{"compound": "Mg3WN4", "space_group": "Pmn21", "system": "(010) surface", "method": "r2SCAN", "E_vac − E_VBM [eV]": 4.78}
{"compound": "C20H16Br2", "space_group": "P-1", "method": "r²SCAN+rVV10 shifted to the HSE06 gap", "direct optical absorption onset E_onset at 1 μm⁻¹ [eV]": 4.07, "theoretical absorption onset energy minus bandgap [eV]": 0.18, "direct optical absorption onset E_onset at 10 μm⁻¹ [eV]": 4.09, "linear absorption coefficient (direct transitions, 589 nm) [per μm]": 0.00, "ideal solar cell efficiency for a 0.5 μm thick absorber with direct absorption only [%]": 0.0}
{"compound": "SrPb2I6", "space_group": "C2/m", "method": "r²SCAN+rVV10", "mean net atomic charge of Sr from Bader analysis [e]": 1.53, "mean net atomic charge of Pb from Bader analysis [e]": 1.00, "mean net atomic charge of I from Bader analysis [e]": -0.59}
{"compound": "CoCr3Te8", "space_group": "C2/m", "method": "r²SCAN+rVV10", "exfoliation energy [meV/Å²]": 27.8}
{"compound": "MnCo2Sn", "space_group": "Fm-3m", "system": "+3% uniaxial strain parallel to [110]", "method": "PBEsol", "average volume per atom [A^3/atom]": 13.0, "observed": "unstrained MnCo2Sn (Fm-3m): volume = 13.57 Å³/atom (diffraction)"}
{"compound": "La2PdN", "space_group": "Cmcm", "method": "r2SCAN", "N(E_F) [per eV per atom]": 0.50}
{"compound": "Sr2RhIrSi2", "space_group": "P-4m2", "method": "r²SCAN+rVV10", "formation enthalpy [eV per atom]": -0.82}
{"compound": "K4Sn2Ge2As2SbP", "space_group": "Pm", "system": "2/2 SL", "method": "r2SCAN", "conduction-band effective mass [m_e]": 0.25}
{"compound": "PdAg4Zn15", "space_group": "P4/mmm", "method": "r2SCAN", "volume-normalised absorption cross-section of a small spherical particle in water over 400–700 nm [μm²/μm³]": 11, "volume-normalised absorption cross-section of a small spherical particle in water over 700–1350 nm [μm²/μm³]": 2.3}
{"compound": "Ba3In4O9(01-12) surface", "space_group": "R32", "system": "top layer a half layer of BaO, then O", "method": "r2SCAN", "filled surface-state position with respect to the VB maximum [eV]": 0.18, "isotropic part of the surface stress tensor (positive for tension) [N/m]": 1.1}
{"compound": "CFN", "space_group": "Pmmn", "system": "1.5 GPa", "method": "r²SCAN+D3(BJ)", "remark": "without LO-TO splitting", "highest Γ-point phonon frequency [cm-1]": 2378}
{"compound": "Ag3NSeO3", "space_group": "R3c", "system": "O 1s core electrons, reference: IrO2, in space group 136", "method": "r2SCAN", "VBM-referenced binding energy (BE) [eV]": 530.22, "XPS binding energy shift [eV]": 0.22, "initial-state shift [eV]": -1.02, "relaxation contribution to the binding energy shift [eV]": 1.24}
{"compound": "Ag4HgGe2S7", "space_group": "Cc", "system": "lithium dopant on a mercury site, defect formation energy minimized over growth conditions", "method": "r²SCAN with HSE06 band edges", "ΔE_f(q = +1) with the Fermi energy at the VBM [eV]": 1.12, "ΔE_f(q = 0) with the Fermi energy at the VBM [eV]": 0.69, "ΔE_f(q = -1) with the Fermi energy at the VBM [eV]": 0.78}
{"compound": "Y4PdPt2", "space_group": "R-3m", "method": "r2SCAN", "Im ε_inter at ħω = 3 eV": 5.8, "Im ε_inter at ħω = 5 eV": 11}
{"compound": "SrRhZn2", "space_group": "R-3m", "method": "r2SCAN", "principal EFG component V_zz at the Sr site [×10²¹ V/m²]": -5.90, "η_Q(Sr)": 0.00, "unsigned quadrupole coupling constant (QCC) of Sr [MHz]": 43.5, "highest Sr NQR frequency [MHz]": 7.26, "principal EFG component V_zz at the Rh site [×10²¹ V/m²]": 1.97, "η_Q(Rh)": 0.00}
{"compound": "SiB6", "space_group": "R-3m", "method": "r2SCAN", "saturation magnetisation μ_0M_s [T]": 0.099, "spin polarisation P(E_F) [%]": 18}
{"compound": "CaNiPd2", "space_group": "P4/mmm", "system": "double counting: fixed, bands: r2scan, kelvin: 600", "method": "r²SCAN+DMFT at 600 K with a fixed double counting, paramagnetic", "DMFT-calculated electronic gap of the paramagnet [eV]": 0.0, "largest long-time local moment (z component, paramagnetic DMFT) [μB]": 0.41, "largest unscreened (instantaneous) local moment along one axis within DMFT [μB]": 0.93}
{"compound": "AgAlS2", "space_group": "P3m1", "system": "hole carriers", "method": "HSE06 + spin-orbit coupling", "Seebeck coefficient at 600 K and a carrier concentration of 1e+18 cm⁻³ [uV/K]": 735, "Seebeck coefficient at 600 K and a carrier concentration of 1e+19 cm⁻³ [uV/K]": 537, "Seebeck coefficient at 600 K and a carrier concentration of 1e+20 cm⁻³ [uV/K]": 341, "Seebeck coefficient at 600 K and a carrier concentration of 1e+21 cm⁻³ [uV/K]": 162}
{"compound": "Cs3Sm2TmSe6", "space_group": "C2/m", "method": "r²SCAN+rVV10", "hole effective mass along the a axis [m_e]": 0.56, "hole eff. mass (b direction) [m_e]": 0.56, "effective hole mass along the ab-plane normal [m_e]": 3.9}
{"compound": "Y5N4", "space_group": "R-3m", "method": "r2SCAN", "formation enthalpy [eV per atom]": -1.73}
{"compound": "IrAlO4", "space_group": "I41md", "system": "10 GPa", "method": "MS-B86bl", "average volume per atom [A^3/atom]": 9.6}
{"compound": "Sc2IrPd3Si4", "space_group": "P-4m2", "method": "r2SCAN", "nearest-neighbour Pd–Si distance [Å]": 2.34, "nearest-neighbour Ir–Si distance [Å]": 2.42, "nearest-neighbour Sc–Si distance [Å]": 2.97}
{"compound": "Cs2Li2TiO4", "space_group": "P-1", "method": "r2SCAN", "vibrational Helmholtz free energy at 50 K [meV per atom]": 58, "vibrational Helmholtz free energy at 100 K [meV per atom]": 54, "vibrational Helmholtz free energy at 200 K [meV per atom]": 39, "vibrational Helmholtz free energy at 298 K [meV per atom]": 16, "vibrational Helmholtz free energy at 600 K [meV per atom]": -91, "vibrational Helmholtz free energy at 1000 K [meV per atom]": -289}
{"compound": "Ge7SbTe6(0001) surface", "space_group": "R-3", "method": "r²SCAN+rVV10", "γ_surf [J/m²]": 0.16}
{"compound": "Ce3Zn22", "space_group": "I41/amd", "method": "r2SCAN", "average volume per atom [A^3/atom]": 16.3, "observed": "volume = 17.05 Å³/atom (diffraction)"}
{"compound": "SrGa2Al2", "space_group": "P4/nmm", "method": "r2SCAN", "theoretical electronic band gap [eV]": 0.00}
{"compound": "tetragonal Mo5Si3 (110)/tetragonal Mo2B (211)", "method": "r²SCAN+rVV10", "interfacial work of separation [J/m²]": 4.78, "minimum interfacial distance [Å]": 2.16, "CPD [eV]": -0.19}
{"compound": "BaPd6Sb4", "space_group": "P-6m2", "system": "Sn substituting for Sb (9-fold site), 1 in 12", "method": "r2SCAN", "unit cell dimension a [Å]": 7.710, "c lattice constant [Å]": 4.343, "average nearest-neighbor distance at the 9-coordinate dopant site [Å]": 2.758, "atomic volume change ΔΩ/Ω_0 [%]": -0.101}
{"compound": "HfZrAg2", "space_group": "P4mm", "method": "HSE06", "minimum optical phonon frequency ω_min at the Γ point (imaginary modes negative) [cm-1]": 116.8}
{"compound": "Mg2Ge3O8", "space_group": "P63mc", "method": "r2SCAN", "average volume per atom [A^3/atom]": 10.3}
{"compound": "YGaSi", "space_group": "P63/mmc", "method": "r2SCAN", "R at λ = 450 nm [%]": 51, "R at λ = 550 nm [%]": 59, "R at λ = 633 nm [%]": 64, "R at λ = 650 nm [%]": 63}
{"compound": "U2ClF6", "space_group": "C2/m", "method": "r²SCAN+U", "6d orbital population per U atom (occupied states)": 1.0, "centroid of the occupied U 6d PDOS (E_VBM = 0) [eV]": -6.73, "5f orbital population per U atom (occupied states)": 2.9, "centroid of the occupied U 5f PDOS (E_VBM = 0) [eV]": -1.00, "3p orbital population per Cl atom (occupied states)": 5.3, "centroid of the occupied Cl 3p PDOS (E_VBM = 0) [eV]": -3.76}